Computed values

[DFT-r2SCAN] MgB9N (R-3m): G-modulus = 179 GPa, E = 421 GPa, Poisson's ratio = 0.18, density ρ = 2.60 g/cc, bulk modulus under hydrostatic loading = 215 GPa, AU = 0.17 [experiment: density = 2.57 g/cm³ (trigonal, X-ray density from lattice parameters)]
[DFT-PBEsol] (110) CoPd3S4 surface (P42/m): surface energy per unit area = 0.83 J/m^2
[r2SCAN with HSE06 band edges] Ag2SnGeS4 (Pmn21), F on S's site, site 4b at 0.2 0.19 0.59, in the growth that favours it most (remark: further charges may be stable): midgap formation energy = 0.93 eV
[DFT-HSE06] CaAl2ON2 (Cmc21): V/N = 12.2 Å3/atom
[BLYP+D3(BJ)-ATM] CdAs2 (I4122) (remark: doubtful: the gap is so narrow that the bands may be crossed or inverted): theoretical energy gap = 0.04 eV [experiment: band gap = 0.99 eV (300 K, optical absorption)]
[DFT-HSE06] samarium(III) telluride (Pnma) (remark: 4f levels left out): theoretical direct band gap = 0.38 eV [experiment: band gap = 0.7 eV]
[DFT-r2SCAN] Pd2MnAl (P4/mmm): absolute value of the nuclear quadrupole coupling constant of manganese = 16.4 MHz, highest zero-field quadrupole resonance frequency of the Mn nuclei = 4.92 MHz, EFG Vzz (Al) = 0.74 ×10²¹ V/m², Al-site field-gradient asymmetry parameter = 0.00, absolute value of the nuclear quadrupole coupling constant of aluminum = 2.62 MHz, highest zero-field quadrupole resonance frequency of the Al nuclei = 0.786 MHz
[DFT-r2SCAN] TiNiZn2 (Fm-3m): density ρ = 7.51 g/cc, formation energy with respect to competing phases = 95 meV per atom, crystal binding energy relative to isolated atoms = 3.31 eV atom⁻¹, DOS(EF) = 0.49 per eV per atom